NiPtSb₄ (space group P2/m) was studied in r2SCAN, where its R(450 nm) equals 63 %, its R(550 nm) equals 59 %, its R(633 nm) equals 58 % and its R(650 nm) equals 58 %.

SiSe (silicon monoselenide) (space group Cmc2₁) was studied in r2SCAN+rVV10, where its bulk modulus equals 30 GPa.

Bi₂NbRh₂Y (space group Pmn2₁) was studied in r2SCAN, where its bulk modulus equals 117 GPa.

The point defect Y_In in non-crystalline InGaZnO4 (site-averaged, EF at VBM, referenced to hcp Y and tetragonal In) was studied in r2SCAN (remark: the same calculation in HSE06 failed its lab check; a learned potential made the glass), where its E_f (q = +1) equals -4.82 eV and its E_f (q = 0) equals -4.96 eV.

Within r2SCAN, Bi₃O₁₂ScTi₃ (space group Pc) is found to have a number of electrons in occupied 6s states per Bi atom of 1.8, a centre of gravity of the occupied Bi 6s states with respect to the top of the valence band of -8.10 eV, a number of electrons in occupied 6p states per Bi atom of 1.3, a centre of gravity of the occupied Bi 6p states with respect to the top of the valence band of -3.79 eV, a number of electrons in occupied 3d states per Sc atom of 1.1 and a centre of gravity of the occupied Sc 3d states with respect to the top of the valence band of -3.22 eV.

Within r2SCAN, a random alloy of Mg0.625Cu0.375WO4 (space group P2/c) is found to have a volume of 10.9 Å3/atom.

Within the study of a defect in HSE06 (with r2SCAN+rVV10's lattice and size correction), Sb on Te's site in NaLiTe (space group Pnma) is found to have a depth of the defect donor level from the conduction band edge (HSE06 hybrid functional) of 2.75 eV, a defect acceptor ionization energy EA − EV calculated with HSE06 of 0.99 eV and a distance of the deepest charge transition level from the closer band edge, calculated with HSE06 of 0.99 eV.

Within r2SCAN, CoNi₂ (space group Cmcm) is found to have a Co-3d N(EF) per eV per Co atom of 0.99 and a Ni-3d N(EF) per eV per Ni atom of 0.69.

Br₆CrIn₂Li (space group P2₁/c) was studied in r2SCAN+U+rVV10, where its average atomic basin volume of lithium from Bader analysis equals 3.9 Å³, its average atomic basin volume of indium from Bader analysis equals 29.2 Å³, its average atomic basin volume of chromium from Bader analysis equals 10.2 Å³ and its average atomic basin volume of bromine from Bader analysis equals 33.2 Å³.

D8₈ Mn₅Si₃ was studied in r2SCAN, where its maximum local moment m_max equals 3.25 Bohr magnetons, its magnetization equals 1.62 T, its absolute value of the spin polarization at EF equals 8 % and its energy change from FM to the most stable non-FM ordering equals 88 meV per magnetic atom. Measurements on it find an ordered moment of 2.3 μB (for Mn, the largest of the sites' moments).

Within r2SCAN, GaO₆PdRh (space group P4₂nm) is found to have an antiferromagnetic ordering temperature of 69 K, a mean-field ordering temperature of 104 K, a Weiss constant θ of -148 K, a magnon bandwidth of 34 meV, a maximum spin wave speed c_max of 18 km s⁻¹ and a minimum magnon velocity v_min of 8.4 km s⁻¹.

Within r2SCAN, ordered Sr₀.₇₅Ca₀.₂₅Si₂ (space group R32) is found to have an ε″ (interband, 3 eV) of 23 and an ε″ (interband, 5 eV) of 9.3.

Within r2SCAN, Co₂C (dicobalt carbide) (space group Pnnm) (-1.2% uniaxial strain along [100]) is found to have a largest C–ligand distance in the first coordination shell of 1.885 Å and a mean ε_trans of 0.428 %.

Within r2SCAN, Nb4AlC2 (space group Cmcm) is found to have a volume of 14.0 Å3/atom.

BiNi₁₂Sn₃ (space group P4/mmm) was studied in r2SCAN, where its average atomic basin volume of nickel from Bader analysis equals 11.9 Å³, its average atomic basin volume of tin from Bader analysis equals 14.9 Å³ and its average atomic basin volume of bismuth from Bader analysis equals 17.7 Å³.

La₆O₁₂Te (space group R3̄) (at 300 K) was studied in r2SCAN, where its median MFP of heat-carrying phonons equals 39 nm, its median group velocity of heat-carrying phonons equals 2.7 km s⁻¹ and its median phonon lifetime (heat-carrying modes) equals 16 ps.